Computed values

Within r2SCAN, the vanadium gold germanide V6AuGe (Pm-3) is found to have an energy above the ground-state hull of 17 meV/atom, a crystal binding energy relative to isolated atoms of 4.65 eV per atom, an electronic DOS g(E_F) of 1.10 per eV per atom, a bare linear specific-heat coefficient γ_b of 20.72 mJ/(mol K²), a volumetric mass density of 8.43 g cm⁻³ and a formation enthalpy with spin-orbit coupling of -0.256 eV per atom.
the Ta-Ru-Rh compound Ta6RuRh (I4/mmm) was studied in r2SCAN, where its energy above the ground-state hull equals 43 meV/atom, its crystal binding energy relative to isolated atoms equals 7.73 eV per atom, its electronic DOS g(E_F) equals 0.54 per eV per atom, its bare linear specific-heat coefficient γ_b equals 10.16 mJ/(mol K²), its volumetric mass density equals 15.9 g cm⁻³ and its formation enthalpy with spin-orbit coupling equals -0.303 eV per atom.
LaY2PdPt2Sn3 (Amm2) was studied in r2SCAN, where its energy above the ground-state hull equals 15 meV/atom, its crystal binding energy relative to isolated atoms equals 5.26 eV per atom, its electronic DOS g(E_F) equals 0.31 per eV per atom, its bare linear specific-heat coefficient γ_b equals 6.48 mJ/(mol K²), its volumetric mass density equals 9.61 g cm⁻³ and its formation enthalpy with spin-orbit coupling equals -1.089 eV per atom.
the Zr-Pd-Ga compound Zr2Pd2Ga3 (C2/m) was studied in r2SCAN, where its energy above the ground-state hull equals 59 meV/atom, its crystal binding energy relative to isolated atoms equals 4.71 eV per atom, its electronic DOS g(E_F) equals 0.37 per eV per atom, its bare linear specific-heat coefficient γ_b equals 6.02 mJ/(mol K²) and its volumetric mass density equals 8.37 g cm⁻³.
Al3Au2NiZr2Hf (Amm2) was studied in r2SCAN, where its energy above the ground-state hull equals 0.0 meV/atom, its crystal binding energy relative to isolated atoms equals 5.15 eV per atom, its electronic DOS g(E_F) equals 0.35 per eV per atom, its bare linear specific-heat coefficient γ_b equals 7.29 mJ/(mol K²), its volumetric mass density equals 9.42 g cm⁻³ and its formation enthalpy with spin-orbit coupling equals -0.738 eV per atom.
Within r2SCAN, the lanthanum manganese platinum antimonide La2MnPt4Sb3 (P-4m2) is found to have an energy above the ground-state hull of 67 meV/atom, a crystal binding energy relative to isolated atoms of 5.13 eV per atom, an electronic DOS g(E_F) of 0.42 per eV per atom, a bare linear specific-heat coefficient γ_b of 9.9 mJ/(mol K²), a volumetric mass density of 11.1 g cm⁻³ and a formation enthalpy with spin-orbit coupling of -0.960 eV per atom.
the La-Ni-Ru compound La3Ni3Ru (C2/m) was studied in r2SCAN, where its energy above the ground-state hull equals 75 meV/atom, its crystal binding energy relative to isolated atoms equals 4.79 eV per atom, its electronic DOS g(E_F) equals 0.76 per eV per atom, its bare linear specific-heat coefficient γ_b equals 12.60 mJ/(mol K²) and its volumetric mass density equals 7.53 g cm⁻³.
the Ba-Ag-Au compound BaAgAu2 (R-3m) was studied in r2SCAN, where its energy above the ground-state hull equals 62 meV/atom, its crystal binding energy relative to isolated atoms equals 3.49 eV per atom, its electronic DOS g(E_F) equals 0.22 per eV per atom, its bare linear specific-heat coefficient γ_b equals 2.04 mJ/(mol K²), its volumetric mass density equals 10.03 g cm⁻³ and its formation enthalpy with spin-orbit coupling equals -0.536 eV per atom.
the molybdenum rhodium phosphide MoRhP (Pnma) was studied in r2SCAN, where its energy above the ground-state hull equals 16 meV/atom, its crystal binding energy relative to isolated atoms equals 5.46 eV per atom, its electronic DOS g(E_F) equals 0.34 per eV per atom, its bare linear specific-heat coefficient γ_b equals 2.37 mJ/(mol K²) and its volumetric mass density equals 9.39 g cm⁻³.
the Ba-Ca-Ag-Zn compound BaCaAgZn (Amm2) was studied in r2SCAN, where its energy above the ground-state hull equals 49 meV/atom, its crystal binding energy relative to isolated atoms equals 2.33 eV per atom, its electronic DOS g(E_F) equals 0.71 per eV per atom, its bare linear specific-heat coefficient γ_b equals 6.68 mJ/(mol K²) and its volumetric mass density equals 4.56 g cm⁻³.
Within r2SCAN, the Y-Pt compound Y8Pt (P-62m) is found to have an energy above the ground-state hull of 37 meV/atom, a crystal binding energy relative to isolated atoms of 4.59 eV per atom, an electronic DOS g(E_F) of 0.95 per eV per atom, a bare linear specific-heat coefficient γ_b of 20.07 mJ/(mol K²), a volumetric mass density of 5.49 g cm⁻³ and a formation enthalpy with spin-orbit coupling of -0.294 eV per atom.
the Mo-Rh-Pt compound MoRh2Pt (Amm2) was studied in r2SCAN, where its energy above the ground-state hull equals 29 meV/atom, its crystal binding energy relative to isolated atoms equals 5.81 eV per atom, its electronic DOS g(E_F) equals 0.87 per eV per atom, its bare linear specific-heat coefficient γ_b equals 8.24 mJ/(mol K²), its volumetric mass density equals 14.31 g cm⁻³ and its formation enthalpy with spin-orbit coupling equals -0.259 eV per atom.
Within r2SCAN, the Ca-Pd-Pt compound Ca8PdPt5 (I-4) is found to have an energy above the ground-state hull of 66 meV/atom, a crystal binding energy relative to isolated atoms of 4.34 eV per atom, an electronic DOS g(E_F) of 0.33 per eV per atom, a bare linear specific-heat coefficient γ_b of 11.1 mJ/(mol K²), a volumetric mass density of 6.99 g cm⁻³ and a formation enthalpy with spin-orbit coupling of -0.768 eV per atom.
the palladium selenide Pd2Se (C2/c) was studied in r2SCAN, where its energy above the ground-state hull equals 103 meV/atom, its crystal binding energy relative to isolated atoms equals 3.75 eV per atom, its electronic DOS g(E_F) equals 0.53 per eV per atom, its bare linear specific-heat coefficient γ_b equals 3.75 mJ/(mol K²) and its volumetric mass density equals 9.78 g cm⁻³.
Within r2SCAN, the Sr-Zn-In-Sn compound Sr2Zn3InSn4 (P-4m2) is found to have an energy above the ground-state hull of 29 meV/atom, a crystal binding energy relative to isolated atoms of 2.72 eV per atom, an electronic DOS g(E_F) of 0.16 per eV per atom, a bare linear specific-heat coefficient γ_b of 3.8 mJ/(mol K²), a volumetric mass density of 6.18 g cm⁻³ and a formation enthalpy with spin-orbit coupling of -0.374 eV per atom.
YbKAsO4 (R-3) was studied in r2SCAN, where its energy above the ground-state hull equals 159 meV/atom, its crystal binding energy relative to isolated atoms equals 4.65 eV per atom, its electronic DOS g(E_F) equals 0.29 per eV per atom, its bare linear specific-heat coefficient γ_b equals 4.69 mJ/(mol K²), its volumetric mass density equals 4.65 g cm⁻³ and its formation enthalpy with spin-orbit coupling equals -2.199 eV per atom.
Within r2SCAN+rVV10, the yttrium cobalt telluride Y5CoTe2 (Pnma) is found to have an energy above the ground-state hull of 23 meV/atom, a crystal binding energy relative to isolated atoms of 4.79 eV per atom, an electronic DOS g(E_F) of 0.62 per eV per atom, a bare linear specific-heat coefficient γ_b of 11.68 mJ/(mol K²), a volumetric mass density of 5.97 g cm⁻³ and a formation enthalpy with spin-orbit coupling of -0.822 eV per atom.
the Ca-Hf-Zn compound CaHfZn2 (P4/mmm) was studied in r2SCAN, where its energy above the ground-state hull equals 63 meV/atom, its crystal binding energy relative to isolated atoms equals 3.04 eV per atom, its electronic DOS g(E_F) equals 0.38 per eV per atom, its bare linear specific-heat coefficient γ_b equals 3.56 mJ/(mol K²), its volumetric mass density equals 7.11 g cm⁻³ and its formation enthalpy with spin-orbit coupling equals -0.194 eV per atom.
Within r2SCAN, EuGe3 (P63/mmc) is found to have an energy above the ground-state hull of 98 meV/atom, a crystal binding energy relative to isolated atoms of 3.81 eV per atom, an electronic DOS g(E_F) of 0.44 per eV per atom, a bare linear specific-heat coefficient γ_b of 4.20 mJ/(mol K²) and a volumetric mass density of 7.06 g cm⁻³.
Within r2SCAN+rVV10, Rb2CeThS4 (P2/m) is found to have an energy above the ground-state hull of 36 meV/atom, a crystal binding energy relative to isolated atoms of 5.10 eV per atom, an electronic DOS g(E_F) of 0.62 per eV per atom, a bare linear specific-heat coefficient γ_b of 11.76 mJ/(mol K²), a volumetric mass density of 4.82 g cm⁻³ and a formation enthalpy with spin-orbit coupling of -2.018 eV per atom.
Within r2SCAN, Pd12GaSn3 (P4/mmm) is found to have an energy above the ground-state hull of 20 meV/atom, a crystal binding energy relative to isolated atoms of 4.35 eV per atom, an electronic DOS g(E_F) of 0.59 per eV per atom, a bare linear specific-heat coefficient γ_b of 22.2 mJ/(mol K²), a volumetric mass density of 11.27 g cm⁻³ and a formation enthalpy with spin-orbit coupling of -0.478 eV per atom.
Within r2SCAN, the Sc-Ti-Ga compound ScTiGa6 (P4/mmm) is found to have an energy above the ground-state hull of 31 meV/atom, a crystal binding energy relative to isolated atoms of 3.64 eV per atom, an electronic DOS g(E_F) of 0.32 per eV per atom, a bare linear specific-heat coefficient γ_b of 6.00 mJ/(mol K²) and a volumetric mass density of 6.59 g cm⁻³.
the lutetium manganese silicide LuMnSi (Pnma) was studied in r2SCAN, where its energy above the ground-state hull equals 0.0 meV/atom, its crystal binding energy relative to isolated atoms equals 4.73 eV per atom, its electronic DOS g(E_F) equals 0.69 per eV per atom, its bare linear specific-heat coefficient γ_b equals 4.86 mJ/(mol K²) and its volumetric mass density equals 8.00 g cm⁻³.
the scandium manganese ruthenium hydride ScMnRuH6 (F-43m) was studied in r2SCAN, where its energy above the ground-state hull equals 0.0 meV/atom, its crystal binding energy relative to isolated atoms equals 3.42 eV per atom, its electronic DOS g(E_F) equals 0.26 per eV per atom, its bare linear specific-heat coefficient γ_b equals 5.58 mJ/(mol K²) and its volumetric mass density equals 4.78 g cm⁻³.
Cu2CoSe4 (C2/m) was studied in r2SCAN, where its energy above the ground-state hull equals 126 meV/atom, its crystal binding energy relative to isolated atoms equals 3.37 eV per atom, its electronic DOS g(E_F) equals 0.44 per eV per atom, its bare linear specific-heat coefficient γ_b equals 7.21 mJ/(mol K²) and its volumetric mass density equals 7.00 g cm⁻³.
Rh2GeP (Pmc2_1) was studied in r2SCAN, where its energy above the ground-state hull equals 28 meV/atom, its crystal binding energy relative to isolated atoms equals 5.22 eV per atom, its electronic DOS g(E_F) equals 0.15 per eV per atom, its bare linear specific-heat coefficient γ_b equals 1.48 mJ/(mol K²) and its volumetric mass density equals 8.84 g cm⁻³.
the Mn-Pd-Ga compound MnPdGa2 (P4/mmm) was studied in r2SCAN, where its energy above the ground-state hull equals 64 meV/atom, its crystal binding energy relative to isolated atoms equals 3.63 eV per atom, its electronic DOS g(E_F) equals 0.31 per eV per atom, its bare linear specific-heat coefficient γ_b equals 2.88 mJ/(mol K²) and its volumetric mass density equals 8.71 g cm⁻³.
CrTa3Se6 (P6322) was studied in r2SCAN, where its energy above the ground-state hull equals 0.0 meV/atom, its crystal binding energy relative to isolated atoms equals 5.18 eV per atom, its electronic DOS g(E_F) equals 0.29 per eV per atom, its bare linear specific-heat coefficient γ_b equals 6.8 mJ/(mol K²), its volumetric mass density equals 8.78 g cm⁻³ and its formation enthalpy with spin-orbit coupling equals -0.920 eV per atom.
the lanthanum silver tin silicide LaAg2SnSi (I4mm) was studied in r2SCAN, where its energy above the ground-state hull equals 22 meV/atom, its crystal binding energy relative to isolated atoms equals 3.98 eV per atom, its electronic DOS g(E_F) equals 0.24 per eV per atom, its bare linear specific-heat coefficient γ_b equals 2.85 mJ/(mol K²), its volumetric mass density equals 7.52 g cm⁻³ and its formation enthalpy with spin-orbit coupling equals -0.463 eV per atom.
Within r2SCAN, OsKSbO6 (Imma) is found to have an energy above the ground-state hull of 34 meV/atom, a crystal binding energy relative to isolated atoms of 4.62 eV per atom, an electronic DOS g(E_F) of 0.36 per eV per atom, a bare linear specific-heat coefficient γ_b of 7.65 mJ/(mol K²), a volumetric mass density of 5.63 g cm⁻³ and a formation enthalpy with spin-orbit coupling of -1.442 eV per atom.
Experimentally, LaRuSi3 (I4mm) has a Sommerfeld coefficient of 6.5 mJ/(mol K²) (at a low temperature, by relaxation calorimetry, on a polycrystal). the lanthanum ruthenium silicide LaRuSi3 (I4mm) was studied in r2SCAN, where its energy above the ground-state hull equals 4 meV/atom, its crystal binding energy relative to isolated atoms equals 5.58 eV per atom, its electronic DOS g(E_F) equals 0.37 per eV per atom, its bare linear specific-heat coefficient γ_b equals 4.30 mJ/(mol K²) and its volumetric mass density equals 5.94 g cm⁻³.
Within r2SCAN, the lithium americium nitride Li2AmN2 (P-3m1) is found to have an energy above the ground-state hull of 0.0 meV/atom, a crystal binding energy relative to isolated atoms of 3.89 eV per atom, an electronic DOS g(E_F) of 0.18 per eV per atom, a bare linear specific-heat coefficient γ_b of 2.15 mJ/(mol K²), a volumetric mass density of 8.22 g cm⁻³ and a formation enthalpy with spin-orbit coupling of -0.959 eV per atom.